Simulation summary

K2LaIO6 in Fm-3m by r2SCAN meta-GGA -> highest ν_NQR(O) 2.59 MHz
Sr2MgRhO6 in I4/m, (101) surface, ending in half a plane of Mg over O, from the bulk band edges by HSE06 hybrid DFT -> surface electron affinity (EA) 4.02 eV
Ni3Co3Ga2 in Pmmm, under biaxial strain of +2.4% in the (001) plane by HSE06 hybrid DFT (remark: doubtful: the cell isn't fully relaxed) -> net spin moment 0.87 μB/atom
MnAl2Sn in P1 by r2SCAN meta-GGA -> largest atomic magnetic moment 3.25 Bohr magnetons, μ_0M_s 0.00 T, magnitude of the spin polarization at the Fermi level 0.00 %, min(E_non-FM) − E_FM -75 meV per magnetic atom
Sr2LaRh9 in R-3m by r2SCAN meta-GGA -> unscreened plasma frequency 3.31 eV, RMS Fermi velocity 3.01 ×10⁵ m/s, bulk resistivity × electron mean free path 15.3 ×10⁻¹⁶ Ω m², lowest plasma frequency ω_p 2.08 eV, maximum plasma frequency 3.77 eV, figure of merit ρλ along the optimal transport axis 12.3 ×10⁻¹⁶ Ω m²
TeS2 in P6_3/mmc by PET-OMat-S (machine-learned potential) (remark: doubtful: it includes the strain energy of another functional's geometry) -> formation enthalpy 0.32 eV atom⁻¹
NbWIr6 in P-6m2 by r2SCAN meta-GGA -> D(E_F) with spin-orbit interaction 0.43 per eV per atom, atomisation energy per atom including spin-orbit effects 7.06 eV atom⁻¹
C6H10N2O4 in Ibam, external pressure of 8 GPa by HSE06+D3 -> volume per atom 6.6 Å³ per atom [experiment: C6H10N2O4 (Ibam) at ambient pressure: volume 8.17 Å³/atom (293 K, diffraction)]
AgSbSe2 in R-3m by r2SCAN meta-GGA -> formation enthalpy -0.21 eV atom⁻¹ [experiment: AgSbSe2 (Fm-3m): formation enthalpy -91 kJ/mol, or -0.236 eV/atom (298 K, EMF)]
WNbGeSi3 in Cm by r²SCAN+SOC -> electronic DOS in a window of about ±0.2 eV centered on the Fermi energy 0.243 states/eV per atom
CsH3Cd2S2O10 in C2/m by HSE06+BSE -> binding energy of the lowest Q = 0 exciton 0.832 eV, index of refraction at 589 nm (excitons included) 1.753
zircon-type HfSiO4, diffusion of interstitial Fe, q = +3, unpaired electrons: 5 by RPA+ on r²SCAN's orbitals (remark: this method missed its lab check) -> ΔE_m ([0 0 1] direction) 0.40 eV
Na2Ca3B5O8(SO4)2(OH)2Cl in C2/c, La on Ca's site, site 8f at 0.09 0.26 0.6 by r²SCAN with HSE06 band edges -> unpaired-electron count n_unp at a net charge of +1 0.00, unpaired-electron count n_unp at a net charge of 0 1, unpaired-electron count n_unp at a net charge of -1 0.00
CsB3O5 in P2_12_12_1, holes by r²SCAN with spin–orbit coupling (remark: The holes are so heavy that they may hop rather than move in bands, which the calculation assumes) -> thermoelectric power at 900 K and a carrier density of 1e+18 cm⁻³ 844 μV K⁻¹, thermoelectric power at 900 K and a carrier density of 1e+19 cm⁻³ 646 μV K⁻¹, thermoelectric power at 900 K and a carrier density of 1e+20 cm⁻³ 447 μV K⁻¹, thermoelectric power at 900 K and a carrier density of 1e+21 cm⁻³ 249 μV K⁻¹
SrCa2SnTe4 in P2/m by r²SCAN+rVV10 and r²SCAN -> vibrational frequency with the highest IR intensity 151 cm^-1, IR intensity of the most intense mode 352 km/mol, sum of infrared (IR) band intensities 2331 km/mol, ω_LO,max 217 cm^-1
CuAl4InO8 in R3m by r²SCAN+D3(BJ) -> lowest zone-center optical phonon frequency (negative if imaginary) 87.86 cm^-1